{"compound": "ZnInON", "space_group": "P3m1", "method": "DFT-HSE06", "computed band gap [eV]": 1.10}
{"compound": "GaCr₃TiSe₈", "space_group": "R3m", "system": "at T = 600 K", "method": "DFT-r2SCAN", "lattice contribution to the thermal conductivity parallel to a [W m-1 K-1]": 4.1, "lattice thermal conductivity along [010] [W m-1 K-1]": 4.1, "c-axis lattice thermal conductivity [W m-1 K-1]": 3.7}
{"compound": "V4ZnC2Sb", "space_group": "P-6m2", "method": "DFT-r2SCAN", "occupation n_5s per Sb atom": 1.6, "band center ε_5s − E_F of occupied Sb states [eV]": -10.45, "occupation n_5p per Sb atom": 3.5}
{"compound": "β-RbMnCl₃·2H₂O", "method": "r2SCAN+U", "Néel point [K]": 3.8, "magnetic ordering temperature in the mean-field approximation [K]": 6.8, "asymptotic Curie temperature [K]": -2.3, "energy width of the spin-wave spectrum [meV]": 1.0, "speed of the fastest magnons [km s⁻¹]": 0.39, "minimum magnon velocity v_min [km s⁻¹]": 0.10, "experimental value": "RbMnCl3(H2O)2 (α): Néel temperature = 4.56 K (single crystal, NMR)"}
{"compound": "Ni2Sb3Te", "space_group": "Pm", "method": "r2SCAN+rVV10", "crystallographic density D_x [g/cm³]": 7.94, "formation energy ΔE_cp relative to the most competing phases [meV per atom]": 10, "cohesion energy [eV/atom]": 3.67, "Fermi-level density of states [per eV per atom]": 0.42}
{"compound": "Cs₃AlP₂", "space_group": "P2₁/c", "method": "r2SCAN+rVV10", "formation energy from the elements [eV/atom]": -0.65}
{"compound": "Ba₅Bi₂O₉(O₂)", "space_group": "C2", "system": "(0 0 1) facet, terminated by half a layer of O over Ba, O and O, from the bulk band edges", "method": "DFT-r2SCAN", "VBM depth below vacuum [eV]": 3.22}
{"compound": "NbW–amorphous ZrO₂ interface", "method": "DFT-r2SCAN", "remark": "a learned potential made the glass", "vacuum work function of the electrode cleaved from the insulator [eV]": 3.928, "unrelaxed W_ad [J/m²]": 3.175}
{"compound": "aluminum vanadate", "space_group": "F-43m", "method": "DFT (LDA)", "V/N [Å³/atom]": 20.9}
{"compound": "NaBaBi", "space_group": "P-62m", "method": "r2SCAN+rVV10 and r2SCAN", "band center of the strongest IR absorption [cm^-1]": 78, "intensity of the strongest infrared line [km/mol]": 133, "sum of IR intensities [km/mol]": 395, "highest LO frequency of the IR-active modes [cm^-1]": 159}
{"compound": "CsTlV₂Br₈", "space_group": "R-3", "method": "r2SCAN+U+rVV10", "electron DOS mass m_de [m₀]": 9.6, "effective density of states in the conduction band at room temperature [cm^-3]": 7.5e+20, "energy offset of the next same-spin conduction band [eV]": 0.00, "energy separation to the opposite-spin conduction band minimum [eV]": 0.92, "hole effective mass [m₀]": 3.9, "valence-band density-of-states effective mass [m₀]": 5.3}
{"compound": "orthorhombic CaMoO₃", "method": "r2SCAN+U+rVV10", "V/N [Å³/atom]": 11.9, "experimental value": "volume = 11.84 Å³/atom (diffraction)"}
{"compound": "AuAlSe₂", "space_group": "P4₂/m", "method": "DFT-PBEsol", "remark": "without LO-TO splitting", "highest Γ-point phonon frequency [cm^-1]": 419}
{"compound": "Mo₂Si₄O₇(PO₄)₄", "space_group": "P-1", "method": "DFT-HSE06", "computed band gap [eV]": 3.38}
{"compound": "Cs₂CdSiSe₄", "space_group": "Pca2₁", "system": "temperature: 300", "method": "Boltzmann equation in r2SCAN+rVV10", "Tr(κ_L)/3 at room temperature from DFT (r2SCAN) and the Boltzmann transport equation [W m-1 K-1]": 0.33, "mean relative phonon linewidth at room temperature (dispersion-corrected r2SCAN) [%]": 5.3, "coherence fraction κ_C/(κ_P + κ_C) at room temperature in vdW-corrected r2SCAN [%]": 57}
{"compound": "Hg₅S₂Se₂Te", "space_group": "R3m", "method": "Stillinger-Weber (force field)", "V/N [Å³/atom]": 27.8}